Calculated properties

When yellow-phase CsSnI3 (Pnma) is calculated with HSE06+D3, the volume is 41.7 Å³/atom. Experimentally, it has a volume of 43.59 Å³/atom (300 K, diffraction). When Ti4GaSiC2 (P-6m2, #187) is calculated with PET-OMat-S (machine-learned potential), the lowest optical phonon frequency at Γ (imaginary shown as negative) is 99.73 cm-1. When lithium substituting for beryllium in Be2TeSe (I-42d, #122) (in the growth that favours it most) is calculated with r2SCAN with HSE06 band edges (remark: further charges may be stable), the energy of defect formation with the Fermi level at the gap centre is 0.27 eV. When Li3Cu13 (Im-3m, #229) is calculated with r²SCAN, the volume is 11.5 Å³/atom. We ran r2SCAN with spin–orbit coupling on Li4MoO5 (P-1, #2) and found that its hole-band spin splitting is 0.00 meV, its linear-in-k valence-band spin-splitting parameter is 0.00 eV Å, its conduction band spin-splitting energy is 0.00 meV and its spin-splitting parameter α of the conduction band is 0.00 eV Å. We ran r2SCAN+rVV10 on C15 ZrW2 (110) grown on rhombohedral GeTe (11-20) (remark: this method failed a lab check: work of separation) and found that its separation work is 3.14 J/m2. When Eu on Sr's site in SrBe2N2 (I4/mcm) is calculated with r2SCAN with HSE06 band edges, the zero-phonon line for electron capture in charge state +1 is 1.62 eV, the relaxation energy for electron capture in charge state +1 is 0.47 eV, the mean energy of the phonons coupled to electron capture by a center of charge +1 is 66 meV, the lower bound on the electron–phonon coupling strength (Huang–Rhys S) for electron capture at defect charge +1 is 7.1, the classical energy barrier to non-radiative electron capture by the defect in charge state +1 is 0.71 eV and the PL band maximum ħω_max for radiative capture of a CBM electron in charge state +1 is 1.15 eV. When I4/mcm TiSb2(101) on P63/mmc Co(0001) is calculated with r2SCAN+rVV10, the separation work is 2.74 J/m2, the smallest cross-interface atomic separation is 2.38 Å and the contact potential difference Φ(film) − Φ(substrate) is -0.687 eV. When the silicon vacancy in Cu2HgSiTe3Se (Cm, #8) is calculated with r2SCAN+rVV10 with HSE06 band edges (remark: further charges may be stable), the transition level ε(+2/0) measured from the VBM is 0.06 eV, the transition level ε(+2/0) measured down from the CBM is 0.65 eV, the transition level ε(0/-3) measured from the VBM is 0.66 eV and the transition level ε(0/-3) measured down from the CBM is 0.05 eV. When Mg4Pt2InGa (P-6m2, #187) is calculated with r²SCAN, the ΔE_f is -0.64 eV per atom. When Ba3NiRu2O9 (P-3m1, #164) is calculated with r²SCAN, the mean-field transition temperature T_MF is 477 K. We ran r²SCAN on NbO2F (Cc) (remark: signs depend on the cell's orientation) and found that its r11 is -62.2 pm/V, its r33 is -33.0 pm/V, its r51 is -26.3 pm/V, its r21 is -23.1 pm/V, its r23 is -16.9 pm/V and its r53 is -15.9 pm/V. We ran SevenNet-l3i5 (machine-learned potential) on RbBrF2 (R-3m, #166) (remark: doubtful: it relaxed to a cell whose proportions differ from the given one's by over 8%) and found that its G_Hill is 2.36 GPa, its polycrystalline Young's modulus (Hill) is 6.70 GPa, its elastic stiffness c11 is 22.03 GPa, its elastic stiffness c12 is 12.33 GPa, its elastic stiffness c13 is 10.95 GPa and its elastic stiffness c33 is 13.90 GPa. We ran r²SCAN on Co4GeB (Pnma, #62) and found that its volume is 10.3 Å³/atom. When aluminum substituting for germanium in BaGeTeO6 (P312, #149) is calculated with HSE (remark: further charges may be stable), the transition level ε(+1/0) measured from the VBM is 0.55 eV, the donor ionization energy (+1/0) is 4.47 eV, the acceptor ionization energy (0/-1) is 1.26 eV and the transition level ε(0/-1) measured down from the CBM is 3.77 eV. We ran r²SCAN on LaPtZn (Pnma, #62) and found that its reflectance dip wavelength is 440 nm and its reflectance at the dip is 41 %. We ran r²SCAN on CaScPt2Ga4 (Amm2, #38) and found that its ΔE_f is -0.88 eV per atom. When GdAgS2 (P4_12_12, #92) is calculated with HSE, the calculated direct band gap is 2.78 eV. We ran r2SCAN+rVV10 on Cs3TlCe2S6 (C2/m) and found that its CBM effective mass is 42.00 mₑ. We ran r²SCAN on V3CoN (Cmcm, #63) and found that its magnitude of the N quadrupole coupling constant is 0.350 MHz and its frequency of the uppermost N NQR line is 0.264 MHz. We ran r2SCAN+rVV10 on CaAl2Si2-type BaMg2As2 (P-3m1, #164) (at 300 K) and found that its phonon frequency below which 50% of the heat is carried is 60 cm-1 and its phonon frequency below which 90% of the heat is carried is 127 cm-1. When VSiO3 (C2/c) is calculated with HSE, the magnitude of the largest V magnetic moment within atomic spheres is 2.25 μB. We ran r2SCAN+rVV10 on PrDyYb2S6 (P21/m) (remark: 4f levels left out) and found that its calculated fundamental gap including spin–orbit effects is 0.00 eV. When AuCrSnSe3 (Cmcm, #63) is calculated with r²SCAN, the r.m.s. amplitude of vibration of tin parallel to the a axis at 298 K is 0.108 Å, the square root of the b-axis mean-square displacement of Sn at 298 K is 0.127 Å, the 298 K rms displacement ⟨u_c²⟩^(1/2) of tin atoms is 0.143 Å, the r.m.s. amplitude of vibration of selenium parallel to the a axis at 298 K is 0.098 Å, the square root of the b-axis mean-square displacement of Se at 298 K is 0.116 Å and the 298 K rms displacement ⟨u_c²⟩^(1/2) of selenium atoms is 0.087 Å. We ran r²SCAN on Sc8RhAu2 (C2/m, #12) and found that its Fermi-level DOS projected onto Sc 3d orbitals (per eV per Sc atom) is 0.41, its Fermi-level DOS projected onto Rh 4d orbitals (per eV per Rh atom) is 0.13 and its Fermi-level DOS projected onto Au 5d orbitals (per eV per Au atom) is 0.042. We ran r²SCAN on Mn2FeIr9 (P4/mmm, #123) and found that its density of states at the Fermi level with spin-orbit coupling is 0.80 per eV per atom and its cohesion energy calculated with SO coupling is 5.91 eV per atom. When ZrTiPd2Cu2Al2 (P-4m2, #115) (+1.5% uniaxial strain along [001]) is calculated with r2SCAN-L, the volume is 15.2 Å³/atom. When molybdenum substituting for arsenic in tilasite (CaMg(AsO4)F) is calculated with r2SCAN with HSE06 band edges, the full width at half maximum of the emission band at room temperature for hole capture at charge 0 is 0.83 eV. When conduction electrons in delafossite AgScO2 is calculated with HSE06 with spin–orbit coupling, the maximum power factor divided by relaxation time at room temperature is 4.6 ×10¹⁰ W/(m K² s), the maximum power factor divided by relaxation time at 600 K is 18 ×10¹⁰ W/(m K² s) and the maximum power factor divided by relaxation time at 900 K is 44 ×10¹⁰ W/(m K² s). We ran r²SCAN on YFe2RuB2 (R-3m) and found that its maximum local magnetic moment is 2.13 μB, its saturation magnetization is 0.65 T, its abs((N_↑ − N_↓)/(N_↑ + N_↓)) at E_F is 43 % and its energy gain of the FM state over the most stable alternative spin configuration is 15 meV per magnetic atom. When NbAlF3 (Pm-3m, #221) is calculated with rev-vdW-DF2, the density of states within about 0.2 eV of the Fermi energy is 1.279 states/eV per atom. We ran r2SCAN shifted to the HSE06 gap on Mg3Ti2O7 (Cmc21) and found that its refractive index in the long-wavelength limit is 2.08, its high-frequency dielectric constant is 4.33, its 589 nm refractive index is 2.14, its long-wavelength refractive-index anisotropy is 0.020, its birefringence at 589 nm is 0.020 and its Abbe coefficient is 24.